Computed values

We ran DFT (r2SCAN) on Sr₂Pd₅Zn₅ [No. 47] and found that its elastic constant (C44) is 35.2 GPa, its elastic constant (C55) is 40.8 GPa and its elastic constant (C66) is 41.3 GPa.
We ran SevenNet-l3i5 (machine-learned potential) on RhCo₄Ga₅ [No. 123] and found that its formation energy is -0.38 eV/atom.
When cesium silver bismuth chloride double perovskite is calculated with DFT (r2SCAN), the isotropic shear modulus is 10.4 GPa, the isotropic Young's modulus is 27.7 GPa, the isotropic Poisson's ratio is 0.335, the elastic constant C11 is 45.6 GPa, the elastic constant C12 is 19.2 GPa and the elastic constant C13 is 19.2 GPa. As measured, it has a C11 of 42.8 GPa (single crystal, 293 K, Brillouin light scattering) and a C12 of 21.2 GPa (single crystal, 293 K, Brillouin light scattering).
We ran DFT (r2SCAN) on La₂Cu₄Al₃Sn [No. 115] and found that its interband ε2 (3 eV) is 9.2 and its interband ε2 (5 eV) is 8.6.
When ordered Sn₀.₂₅Si₀.₇₅ [No. 10] is calculated with PET-OMat-S (machine-learned potential), the volume is 23.9 Å³/atom.
We ran PBE0 on a fluorine–hafnium defect pair (F_{O}–Hf_{Al}) in α-aluminum oxide [No. 167] (remark: some electrons of F_O–Hf_Al(-3) may be the host's own; some electrons of Hf_Al(-2) may be the host's own) and found that its binding energy (positive if they attract) (F_O(-1) + Hf_Al(-2) → F_O–Hf_Al(-3)) is 2.71 eV.
When ScCo₄Si₂ [No. 136] is calculated with r²SCAN with spin–orbit coupling, the spin magnetisation is 0.73 T.
We ran DFT (r2SCAN) on Y2Co3Ru [R-3m] and found that its volume is 16.2 Å³/atom.